First-principles data

Formula  Symmetry  Case  Method  Remark  Result  experiment
monoclinic Ir2 La4 Pd1  C2/m  -  r2SCAN meta-GGA  -  electric field gradient (EFG) V$_{zz}$ at palladium nuclei -12.9 ×10²¹ V/m²; EFG asymmetry parameter η at the Pd site 0.44; magnitude of the Pd quadrupole coupling constant 206 MHz; highest NQR transition frequency for Pd 59.7 MHz  -
tetragonal Ga2 Hf1 Ru4 Sc5  I4/mmm  -  r2SCAN meta-GGA  -  volume per atom 17 Å³/atom  -
TlInS2-III  P63/mmc  -  HSE06 + SOC  -  thermopower S (undoped, a direction, 600 K) -574 μV K⁻¹; thermopower S (undoped, a direction, 900 K) -394 μV K⁻¹; Seebeck coefficient S$_{c}$ of the undoped material at 600 K 376 μV K⁻¹; Seebeck coefficient S$_{c}$ of the undoped material at 900 K 271 μV K⁻¹  -
BeMg3S4  I-42m  -  r2SCAN meta-GGA  -  formation enthalpy -1.5 eV atom⁻¹  -
cubic Cd2 H6 Ru1  Fm-3m  -  r2SCAN meta-GGA  -  Bader volume averaged over Ru sites 14.6 Å³; Bader volume averaged over Cd sites 15.6 Å³; Bader volume averaged over H sites 5.9 Å³  -
triclinic Ba1 O18 V13  P1  -  HSE06 hybrid DFT  -  calculated direct gap E$_{g}$^dir 1.31 eV  -
orthorhombic Ba1 O1 Sr1 Te1  Pma2  2/2 superlattice  DFT (PBEsol)  -  formation enthalpy -2.3 eV atom⁻¹  -
orthorhombic Br7 Pu2 Rb2  Cmmm  -  r²SCAN+U  -  Pu-projected spin moment magnitude from a calculation with spin-orbit coupling 5.11 μB; total spin magnetic moment with spin-orbit coupling 10.73 μB per formula unit  -
trigonal Co1 Ge4  P3$_{1}$21  -  r2SCAN meta-GGA  -  electric field gradient (EFG) V$_{zz}$ at cobalt nuclei -1.67 ×10²¹ V/m²; EFG asymmetry parameter η at the Co site 0.73; magnitude of the Co quadrupole coupling constant 16.9 MHz; highest NQR transition frequency for Co 3.43 MHz  -
rhombohedral B1 Be2 F2 Fr1 O3  R32  +2% equibiaxial strain in (0001)  DFT (PBEsol)  -  static relative permittivity 6  -
Fr2CoCrS4  Fddd  -  r²SCAN+rVV10  -  electric field gradient (EFG) V$_{zz}$ at francium nuclei -5.22 ×10²¹ V/m²; EFG asymmetry parameter η at the Fr site 0.53; electric field gradient (EFG) V$_{zz}$ at cobalt nuclei 7.01 ×10²¹ V/m²; EFG asymmetry parameter η at the Co site 0.78; magnitude of the Co quadrupole coupling constant 71.2 MHz; highest NQR transition frequency for Co 14.3 MHz  -
orthorhombic As1 Mg1 Mn2 N1  Cmcm  -  DFT (PBEsol)  -  formation enthalpy -0.4 eV atom⁻¹  -
CaTiO3  R-3  -  r²SCAN+U  -  volume per atom 12 Å³/atom  CaTiO3 (Pnma): volume 11.18 Å³/atom (diffraction)
orthorhombic Ag2 Hg1 S4 Si1  Pmn2$_{1}$  -  MACE-MPA-0 (machine-learned potential)  -  volume per atom 23 Å³/atom  -
MoSi$_{2}$ (110) on SrBi$_{2}$Ta$_{2}$O$_{9}$ (100)  -  -  r²SCAN+rVV10  -  smallest cross-interface atomic separation 1.71 Å; interfacial dipole energy -0.145 eV  -
Zr2Pt2InSb  I-42d  electrons  r²SCAN + SOC  The undoped crystal's own electrons and holes change the coefficient by 10 μV/K or more up to 10¹⁸ per cm³ at 900 K, and the second set's often at heavier doping and lower temperature too. Those values hang on the gap, and on giving electrons and holes the same relaxation time. HSE06 gives these bands a gap of 1.16 eV  absolute Seebeck coefficient S(T = 300 K) at doping level N = 1e+18 cm⁻³ -610 μV K⁻¹; absolute Seebeck coefficient S(T = 300 K) at doping level N = 1e+19 cm⁻³ -412 μV K⁻¹; absolute Seebeck coefficient S(T = 300 K) at doping level N = 1e+20 cm⁻³ -216 μV K⁻¹; absolute Seebeck coefficient S(T = 300 K) at doping level N = 1e+21 cm⁻³ -55 μV K⁻¹  -
tetragonal Ga3 Ru4 V1  I4/mmm  -  r2SCAN meta-GGA  -  ρλ along the worst axis 12.2 ×10⁻¹⁶ Ω m²  -
rhombohedral Ba6 Rh2 S1  R-3  -  r2SCAN meta-GGA  -  electric field gradient (EFG) V$_{zz}$ at barium nuclei -9.64 ×10²¹ V/m²; EFG asymmetry parameter η at the Ba site 0.38; magnitude of the Ba quadrupole coupling constant 55.0 MHz; highest NQR transition frequency for Ba 28.2 MHz; electric field gradient (EFG) V$_{zz}$ at rhodium nuclei -1.93 ×10²¹ V/m²; EFG asymmetry parameter η at the Rh site 0.00  -
orthorhombic Mo1 Pt5 (0 1 0)  Cmmm  thickness t = 17.7 Å  DFT (PBEsol)  -  work function φ 5.3 eV  -
PdCu2  C2/m  -  r2SCAN meta-GGA  -  C44 66.8 GPa; C55 43.9 GPa; C66 80.2 GPa; C15 36.3 GPa; C25 -11.6 GPa; C35 -26.6 GPa  -
rhombohedral C1 S14  R-3m  P = 1 GPa  HSE06+D3  without LO-TO splitting  highest Γ-point phonon frequency 1566 cm^-1  -
trigonal C1 Ti1 W1  P31m  -  PET-OMAD-S (machine-learned potential)  -  lowest q = 0 optical phonon frequency ν$_{opt}$ (minus sign if imaginary) 126.2 cm^-1  -
Zr2TiHfN4  I4/mmm  -  DFT (PBEsol)  -  calculated energy gap 0.0 eV  -
monoclinic Al2 Cu2 S3 Te1  C2  -  the study of doping limits (r²SCAN, against HSE06's band edges)  -  upper limit of the Fermi level under n-type doping, measured down from the CBM 1.03 eV; lowest Fermi level attainable by p-type doping, referenced to the VBM 0.19 eV; minimum of the electron and hole doping limits 0.19 eV  -